Experimental results

ErFeB4 (Pbam, 24 atoms per cell, polycrystal, powder X-ray diffraction) | experimental | unit cell volume 226 Å³
C14H12Br2N8O4Pd (P-1, Z = 1, 293 K, diffraction) | experimental | unit cell volume 470.2 Å³
TeO3 (R-3c, hexagonal axes, 24 atoms per cell, diffraction) | experimental | unit cell volume 272.5 Å³
Na4NiTeO6 (P-1, 24 atoms per cell, 293 K, diffraction) | experimental | unit cell volume 276.1 Å³